Simulation summary

Ca2Hf3S8 (space group C2/m) by r2SCAN → high-frequency dielectric constant ε∞ 5.96, ε_ion 12.5, index of refraction (n) 2.44, n_max − n_min 0.296, R (below Eg) 0.175, electronic part of the polarisability (αel) 46.5 Å³ per formula unit
ScRh3(110) (Pm-3m)/GaP(110) (F-43m) by r2SCAN+rVV10 → shortest interfacial contact distance 2.14 Å, interface dipole (ID) -0.371 eV
SrZnZr2N4 (space group Cmcm) by r2SCAN → modulus of rigidity (G) 102 GPa, E-modulus 253 GPa, ν 0.25, volumetric mass density 6.13 g cm⁻³, bulk modulus 166 GPa, elastic anisotropy (universal index) 0.33
Y2Sc3GaN6 (1 0 0) surface (space group C2/m), 6.9 Å film by HISS → E_vac − E_CBM 1.4 eV
Ti2NiRuSb2 (space group I-42d), negative charge carriers (e⁻) by HSE06 + spin-orbit coupling → thermopower at 900 K for a doping level of 1e+18 cm⁻³ -116 μV/K, thermopower at 900 K for a doping level of 1e+19 cm⁻³ -434 μV/K, thermopower at 900 K for a doping level of 1e+20 cm⁻³ -294 μV/K, thermopower at 900 K for a doping level of 1e+21 cm⁻³ -122 μV/K
Hf2CSe (space group P63/mmc), +0.8% biaxial strain in the (0001) plane by rev-vdW-DF2 → electronic density of states near the Fermi level (within about 0.2 eV) 0.179 states/eV per atom
Sc2GeTe (space group Cmcm) by r2SCAN → Wulff-shape surface energy Σγ_hkl A_hkl/ΣA_hkl 0.29 J/m2, fractional area of the dominant set of symmetry-equivalent faces on the Wulff polyhedron 70 %, flatness of the Wulff polyhedron 4.84, crystal elongation from the Wulff construction 1.01, sphericity of the equilibrium crystal shape 0.61, formation energy ΔEf for a 5 nm crystallite -1.030 eV/atom
Pd12Al3Bi (space group P4/mmm) by r2SCAN → zz component of the Bi electric-field-gradient tensor in its principal axis system 13.0 ×10²¹ V/m², η of the EFG at Bi 0.00, Bi quadrupolar coupling magnitude 133 MHz, highest zero-field quadrupole resonance frequency of the Bi nuclei 22.1 MHz
CeRhSiH (space group P4/nmm) by r2SCAN → Rh–Si nearest-neighbor distance 2.39 Å, Ce–H nearest-neighbor distance 2.41 Å
orthorhombic silicon diarsenide by r2SCAN+rVV10 → single-crystal elastic constant C44 6.7 GPa, single-crystal elastic constant C55 37.6 GPa, single-crystal elastic constant C66 12.7 GPa
B19 TiAu martensite by PBEsol → electronic density of states near the Fermi level (within about 0.2 eV) 0.975 states/eV per atom, average Fermi velocity 3.153 10⁵ m/s, near-EF spin polarization 7.69 %, largest local magnetic moment (spin contribution) 0.452 μB; vs measured: ordered moment = 0.15 μB (orthorhombic Pmma, for Ti, neutron diffraction)
CsSc(SeO3)2 (space group Pnma) by r2SCAN → electron effective mass for density of states calculations 7.9 m_e, CB effective density of states at room temperature 5.6e+20 cm^-3, gap to the next-higher conduction band 0.00 eV, hole eff. mass 11 m_e, hole density-of-states effective mass 15 m_e, effective density of states in the valence band at room temperature 1.4e+21 cm^-3
Sc4Ga5Si3 (space group Cm) by PET-OMAD-S (machine-learned potential) → VRH shear modulus G 36.17 GPa, Young's modulus E in the Hill approximation 94.41 GPa, ω_max(Γ) of the simulation cell 320.0 cm-1, Poisson's ratio (Hill) 0.305, isotropic aggregate VP 5.104 km s⁻¹, speed of sound (shear waves, polycrystal) 2.704 km s⁻¹
stannous oxalate (SnC2O4) (space group C2/c), (1 1 -1) slab, SnO termination above O by r2SCAN+rVV10 → calculated forbidden gap width at the crystal surface 2.83 eV
La2MgMnO6 (space group R-3), neutral lanthanum vacancy, La-rich by r2SCAN+U → defect formation energy 13.7 eV
marcasite-type ruthenium diantimonide (space group Pnnm), interstitial hydrogen, in the growth that favours it most by r2SCAN with HSE06 band edges (remark: further charges may be stable) → formation energy at the VBM for charge state +1 0.81 eV